DFT results

orthorhombic SrPd$_2$As$_2$ (Fmmm); GGA-PBEsol; θ$_D$ from the mean sound velocity: 274.3 K; vs measured: SrPd2As2 (ThCr2Si2-type, collapsed tetragonal, I4/mmm): Debye temperature = 298 K (single crystal, calorimetric, low-temperature heat capacity)
tetragonal TaRuRhAl (P4mm); GGA-PBEsol; θ$_D$ from the mean sound velocity: 388.3 K
rhombohedral InAl$_3$As$_4$ (R3m); GGA-PBEsol; θ$_D$ from the mean sound velocity: 330.9 K
trigonal AlBP$_2$ (P3m1); GGA-PBEsol; θ$_D$ from the mean sound velocity: 688.5 K
orthorhombic Al$_3$P$_2$As (Imm2); PET-MAD-S 1.6 (machine-learned potential); θ$_D$ from the mean sound velocity: 475.6 K
orthorhombic Mg$_6$SiSnGe (Imm2); PBE+D3(BJ); θ$_D$ from the mean sound velocity: 441.2 K
Cd3Pb (Pm-3m); GGA-PBEsol; θ$_D$ from the mean sound velocity: 119.0 K
tetragonal TaVW$_2$ (P4/mmm); GGA-PBEsol; θ$_D$ from the mean sound velocity: 305.4 K
marcasite iron disulfide (Pnnm); GGA-PBEsol; θ$_D$ from the mean sound velocity: 727.9 K; vs measured: FeS2 (phase not stated): Debye temperature = 645 K (22 to 57 K, calorimetric, mean value fitted over temperature range)
rhombohedral K$_4$CdSb$_2$ (R$\bar{3}$m); LDA; θ$_D$ from the mean sound velocity: 142.1 K
ZrHfCN (P4/mmm); GGA-PBEsol; θ$_D$ from the mean sound velocity: 625.0 K
tetragonal Ti$_2$CN (P4/mmm); GGA-PBEsol; θ$_D$ from the mean sound velocity: 984.5 K
O3-NaTiO$_2$; GGA-PBEsol; θ$_D$ from the mean sound velocity: 699.2 K
orthorhombic CdZn$_3$O$_4$ (Amm2); GGA-PBEsol; θ$_D$ from the mean sound velocity: 305.0 K
Ga2AlP3 (P3m1); GGA-PBEsol; θ$_D$ from the mean sound velocity: 457.9 K
In (I4/mmm); GGA-PBEsol; θ$_D$ from the mean sound velocity: 89.86 K; vs measured: Debye temperature = 109 K (tetragonal, approximate)
hexagonal nickel(II) telluride; GGA-PBEsol; θ$_D$ from the mean sound velocity: 271.7 K
rhombohedral MgZnSiGeO$_6$ (R3); GGA-PBE; θ$_D$ from the mean sound velocity: 647.9 K
cubic CsNa$_3$I$_4$ (Pm$\bar{3}$m); GGA-PBEsol; θ$_D$ from the mean sound velocity: 127.0 K